Calculated properties

According to r²SCAN+rVV10, BaPbSn [Pnma] has a net magnetic moment μ of 0.00 μB/atom.
According to r²SCAN, Pt3Cr(SO4)4 [P-1] (remark: the magnetic order is undecided) has a net magnetic moment μ of 0.17 μB/atom.
At the r²SCAN level, Mg3MnPd12 [P4/mmm] shows a net magnetic moment μ of 0.33 μB/atom.
According to BEEF-vdW, a thin (110)-oriented layer of MoNi2Zn (approx. thickness 7 Å, Cr instead of the outermost Mo) has a net magnetic moment μ of 0.33 μB/atom.
According to r²SCAN, BaPdS2 [Cmcm] has a net magnetic moment μ of 0.00 μB/atom.
At the r²SCAN level, Ti2Si2O7 [C2/m] (under uniaxial strain of +2.25% in the [010] direction, other dimensions fixed) (remark: doubtful: it relaxed to a cell whose proportions differ from the given one's by over 8%) shows a net magnetic moment μ of 0.18 μB/atom.
According to r²SCAN, Gd4C2Br3 [Pnma] has a net magnetic moment μ of 0.00 μB/atom.
According to PBEsol+SOC, K2MnCl4Br2 [I4/mmm] has a net magnetic moment μ of 0.33 μB/atom.
At the GGA-PBEsol level, Nb3CrC2N2 [P3m1] (ferromagnetic (10-10) planes stacked antiferromagnetically) shows a net magnetic moment μ of 0.00 μB/atom.
At the r²SCAN level, MgFe2Pd8 [C2/m] shows a net magnetic moment μ of 0.77 μB/atom.
According to r²SCAN, MgCdPdF6 [P-31c] has a net magnetic moment μ of 0.00 μB/atom.
According to r²SCAN+U, Li2MnCr2Ti2(PO4)6 [P-1] has a net magnetic moment μ of 0.03 μB/atom.
At the r²SCAN+U+rVV10 level, NaSn2VBr8 [P2/m] shows a net magnetic moment μ of 0.00 μB/atom.
According to BEEF-vdW, TiAg3 [I4/mmm] has a net magnetic moment μ of 0.24 μB/atom.
At the r²SCAN level, Co3RuIr4 [P4/mmm] shows a net magnetic moment μ of 0.28 μB/atom.
According to r²SCAN+U, LuNpO3 [Pnma] has a net magnetic moment μ of 0.00 μB/atom.
According to r²SCAN, ordered Cd0.8Zn0.2O [R3m] has a net magnetic moment μ of 0.00 μB/atom.
According to MS1, Y3VO6 [R3] has a net magnetic moment μ of 0.20 μB/atom.
According to r²SCAN+rVV10, TaVIr2O8 [Immm] (-1% isotropic strain within the (001) plane) has a net magnetic moment μ of 0.05 μB/atom.
At the r²SCAN level, Ga4Si [P63/mmc] shows a net magnetic moment μ of 0.00 μB/atom.
According to r²SCAN+rVV10, RbSr2As5 [Cmc21] has a net magnetic moment μ of 0.00 μB/atom.
At the r²SCAN level, K3Na2HgF9 [P-3m1] shows a net magnetic moment μ of 0.13 μB/atom.
At the r²SCAN+rVV10 level, La6AlTe2 [P-62m] shows a net magnetic moment μ of 0.16 μB/atom.
At the HSE level, Pt2Ni [P-3m1] shows a net magnetic moment μ of 0.68 μB/atom.
At the r²SCAN+U level, NaPb2PuBr8 [P-1] shows a net magnetic moment μ of 0.42 μB/atom.
At the r²SCAN level, Fe3Ge [Fm-3m] (+2% biaxial strain in the (110) plane) shows a net magnetic moment μ of 1.73 μB/atom. Experiment gives unstrained Fe3Ge (Fm-3m) a saturation moment per atom of 1.323 μB (saturation magnetisation).
At the r²SCAN level, YPa2O6 [Immm] shows a net magnetic moment μ of 0.11 μB/atom.
According to r²SCAN, Cr2RuC [R3m] has a net magnetic moment μ of 0.00 μB/atom.
At the r²SCAN level, Sc3Sn [P63/mmc] shows a net magnetic moment μ of 0.59 μB/atom.
According to r²SCAN, BaTi5O11 [P21/c] has a net magnetic moment μ of 0.00 μB/atom.
At the HSE level, AcMnTeO6 [P-31m] (remark: not the ground state) shows a net magnetic moment μ of 0.33 μB/atom.
At the r²SCAN level, ordered NiGe0.875Si0.125 [Pm] shows a net magnetic moment μ of 0.00 μB/atom.